Ba3Sc2H2O5 (space group I4/mmm, #139) was studied in r2SCAN+rVV10, where its Brillouin figure (n⁷p²/ρv)_max equals 101 10⁻⁹ m² s/kg, its pressure coefficient of the mean refractive index equals 6.33 10⁻³ per GPa, its maximum stress-optic coefficient equals 2.48 per TPa and its highest AO figure of merit for longitudinal acoustic waves equals 3.44 10⁻¹⁵ s³/kg. Within r2SCAN+rVV10, Sr2Cu(OH)6 (space group P21/c) (remark: the magnetic order is undecided) is found to have a net spin moment of 0.07 μ_B/atom. Zr7Zn (space group Cmm2, #35) was studied in PBEsol, where its density equals 6.86 g/cm^3 and its DOS at the Fermi level equals 1.09 per eV per atom. Mn2OCl2 (space group Fdd2) (transition: Néel) was studied in r2SCAN fit to orders, Monte Carlo, where its T_N (fit to magnetic configurations) equals 161 K. Within r2SCAN, Pb3ZnSi5O14 (space group P321, #150) is found to have a volume of 12.7 A^3/atom. Within isotropic Eliashberg theory in PBEsol, NaAuIn2 (space group Cmcm, #63) is found to have an isotropic Migdal–Eliashberg critical temperature of 0.0 K. BaSn5 (space group P6/mmm, #191) was studied in PBEsol, where its volume equals 29.0 A^3/atom. A 2D sheet of ZrTe5 (zirconium pentatelluride) (space group Cmcm, #63) (thickness of 3 layers) was studied in LDA (remark: doubtful), where its cleavage energy equals 0.15 J/m2. Ag5(PO4)Te (space group P4/nmm, #129) was studied in HSE06, where its calculated direct gap Eg^dir equals 1.73 eV, its calculated Eg^SOC equals 1.47 eV, its density equals 6.81 g/cm^3 and its E_compound − E_competing phases equals -23 meV per atom. Within r2SCAN+D4, LaBiS2I2 (space group Pmm2, #25) (remark: or more) is found to have a largest principal value of the conduction-band effective mass tensor of 50 mₑ. Cr3Te2Se2 (space group C2/m, #12) was studied in PBE, where its density equals 6.34 g/cm^3, its E_compound − E_competing phases equals 7 meV per atom, its cohesive energy equals 3.54 eV per atom and its DOS at the Fermi level equals 0.58 per eV per atom. rutile-type osmium dioxide (under an applied pressure of 5 GPa) was studied in PBE, where its volume equals 10.6 A^3/atom. Experiment gives OsO2 (P42/mnm) at ambient pressure a volume of 10.75 Å³/atom (diffraction). Within r2SCAN, UPtGe (space group I41md) is found to have a calculated energy gap of 0.00 eV. Within r2SCAN, CdTe (cadmium telluride) (uniaxial [001] strain of -1.5%) is found to have a directional harmonic mean hole mass ⟨1/mh*⟩⁻¹ of 0.204 mₑ, an E(ε) − E(0) of 0.579 meV per atom and a tension-positive uniaxial stress of -0.342 GPa. In the lab, unstrained CdTe (F-43m) shows a hole mass of 0.72 mₑ (of the heavy hole). NaLaHfZrO6 (space group Cm, #8) was studied in HSE06, where its calculated energy gap equals 5.53 eV. Within PBE, K4CuAs2 (space group R-3m, #166) is found to have an E_form of -0.34 eV per atom.